Simulation summary

We ran DFT (PBE) on orthorhombic BaAu₄ (Cmcm, no. 63) and found that its V/N is 25.0 Å3/atom.

When orthorhombic K₂MgPdF₆ (Pmma, no. 51) is calculated with DFT (r2SCAN), the V/N is 14.1 Å3/atom.

We ran r²SCAN+rVV10 on rhombohedral Rb₃Cu₃As₂ (R3̄m, no. 166) and found that its V/N is 26.3 Å3/atom.

When tetragonal K₂TiOF₄ (P4mm, no. 99) is calculated with hybrid DFT (HSE06), the V/N is 17.4 Å3/atom.

We ran r²SCAN+rVV10 on tetragonal Mg₂Rh (I4/mmm, no. 139) and found that its V/N is 16.7 Å3/atom.

We ran DFT (r2SCAN) on cubic MgPtBi (F4̄3m, no. 216) and found that its V/N is 22.5 Å3/atom.

When GeTe (Fm-3m) is measured, the volume is 27.16 Å³/atom (diffraction). We ran DFT (PBEsol) on α-GeTe (R3m) and found that its V/N is 26.0 Å3/atom.

We ran DFT (PBEsol) on tetragonal Na₄Mg₃ZnAs₄ (I4̄2m, no. 121) and found that its V/N is 22.0 Å3/atom.

We ran DFT (r2SCAN) on orthorhombic YScS₃ (Pnma, no. 62) and found that its V/N is 21.3 Å3/atom.

When IrO2 (P42/mnm) is measured, the volume is 10.68 Å³/atom (diffraction). When tetragonal iridium(IV) oxide (P4₂/mnm, no. 136) is calculated with DFT (PBEsol), the V/N is 10.5 Å3/atom.

We ran DFT (r2SCAN) on cubic TiNbHg₈ (Pm3̄m, no. 221) and found that its V/N is 28.2 Å3/atom.

In the lab, YAuGe (P63mc) shows a volume of 20.52 Å³/atom (diffraction). When hexagonal YAuGe (P6₃mc, no. 186) is calculated with DFT (PBE), the V/N is 21.2 Å3/atom.

We ran DFT (PBE) on orthorhombic TaRhGe (Pnma, no. 62) and found that its V/N is 15.6 Å3/atom.

When rhombohedral Bi₃GaO₆ (R3, no. 146) is calculated with r²SCAN+rVV10, the V/N is 14.3 Å3/atom.

When Ag3VO4 (C2/c) is measured, the volume is 14.58 Å³/atom (100 K, diffraction). We ran DFT (r2SCAN) on rhombohedral silver orthovanadate (R3c, no. 161) and found that its V/N is 14.3 Å3/atom.

When orthorhombic Rb₂Li₃InO₄ (Ibam, no. 72) is calculated with DFT (r2SCAN), the V/N is 14.8 Å3/atom.